Simulation summary

LiTaMo2O6 (space group R3) by r2SCAN+U => theoretical band gap 2.9 eV
Hf2Ni2Al (space group No. 65) by r2SCAN => formation energy -0.5 eV/atom
TlSbF4 (space group No. 5), +1% (001) biaxial strain by HISS => lowest optical phonon at the zone centre (negative if imaginary) 38.96 cm⁻¹
Ag3InAl6 (space group No. 164) by TM => theoretical band gap 0.0 eV
Mg2HgTe3 (space group No. 9), lithium-on-magnesium substitution (LiMg), Wyckoff site 4a, x = 0.0, y = 0.25, z = 0.5 by r2SCAN+rVV10 with HSE06 band edges (remark: further charges may be stable) => transition level above valence band (+1/-1) 0.14 eV, transition level below conduction band (+1/-1) 1.94 eV
LaBSe3 (space group No. 33) by r2SCAN => electron effective mass 2.70 m_e
Rb2PbInCl5 (space group No. 36) by r2SCAN+rVV10 => theoretical least direct gap 2.15 eV, theoretical band gap with spin-orbit coupling 1.90 eV
zircon-type YAsO4, temperature: 300, grain: 20, mass of: As, mass: 28.1 by Boltzmann equation in r2SCAN, with As's mass set to 28.1 => share of the lattice thermal conductivity that is tunnelling between modes at 300 K by the Boltzmann equation in r2SCAN, with one element's mass changed 2.84 %, share of the heat-carrying phonons' scattering that is by four-phonon collisions at 300 K by the Boltzmann equation in r2SCAN, with one element's mass changed 6.6 %, free path beyond which half of the heat is carried at 300 K by the Boltzmann equation in r2SCAN, with one element's mass changed 45.0 nm, lattice thermal conductivity along a at 300 K by the Boltzmann equation in r2SCAN, with one element's mass changed 11.87 W/(m K), lattice thermal conductivity along b at 300 K by the Boltzmann equation in r2SCAN, with one element's mass changed 11.87 W/(m K), lattice thermal conductivity along c at 300 K by the Boltzmann equation in r2SCAN, with one element's mass changed 16.71 W/(m K)
2H-MoTe2 (space group P63/mmc) by HSE06 => theoretical band gap 1.2 eV [lab value: band gap 0.83 eV (2H hexagonal)]
YbSbO4 (space group P-1) by r2SCAN => volume 12 Å³/atom
amorphous 60.7Bi2O3-17.9Nb2O5-21.4TiO2 (mol%) by r2SCAN+rVV10 (remark: a learned potential made the glass; this method failed its lab check; its conductivities tend to be low) => Allen-Feldman thermal conductivity (100 K) 0.304 W/(m K), Allen-Feldman thermal conductivity (150 K) 0.407 W/(m K), Allen-Feldman thermal conductivity (200 K) 0.483 W/(m K), Allen-Feldman thermal conductivity (250 K) 0.537 W/(m K), Allen-Feldman thermal conductivity (400 K) 0.623 W/(m K), Allen-Feldman thermal conductivity (500 K) 0.649 W/(m K)
SrCuInS3 (space group No. 11), tin-on-indium substitution (SnIn) by r2SCAN with HSE06 band edges => zero phonon line (hole capture at charge 0) 0.86 eV, classical barrier to nonradiative capture (hole capture at charge 0) 0.08 eV
NdZnAsO (space group No. 129), positive charge carriers (holes) by r2SCAN + spin-orbit coupling (remark: The undoped crystal's own electrons and holes change the coefficient by 10 μV/K or more up to 10¹⁸ per cm³ at 900 K, and the second set's often at heavier doping and lower temperature too. Those values hang on the gap, and on giving electrons and holes the same relaxation time. r2SCAN usually makes a gap too narrow. In the DFT code and without spin-orbit coupling, HSE06 gives these bands a gap of 1.61 eV) => Seebeck coefficient at 600 K (doping 1e+18 per cm³) 615 μV/K, Seebeck coefficient at 600 K (doping 1e+19 per cm³) 419 μV/K, Seebeck coefficient at 600 K (doping 1e+20 per cm³) 237 μV/K, Seebeck coefficient at 600 K (doping 1e+21 per cm³) 86 μV/K
Ni12RhGe3 (space group No. 123) by r2SCAN => plasma frequency 2.66 eV, rms Fermi velocity 1.99 ×10⁵ m/s, resistivity times mean free path 17.1 ×10⁻¹⁶ Ω m², lowest plasma frequency 2.14 eV, highest plasma frequency 2.88 eV, resistivity times mean free path along best axis 14.9 ×10⁻¹⁶ Ω m²
M'-type LuTaO4, fluorine-on-oxygen substitution (FO), Wyckoff site 4g, x = 0.25, y = 0.08, z = 0.59 by r2SCAN with HSE06 band edges => unpaired electrons (charge +1) 0.00, unpaired electrons (charge 0) 1, unpaired electrons (charge -1) 0.00
LiUBrF4 (space group C2/m) by r2SCAN+U shifted to the HSE06 gap => refractive index at 589 nm (along b) 1.58, refractive index at 589 nm (perpendicular to the ab plane) 1.70, refractive index at 589 nm (along a) 1.75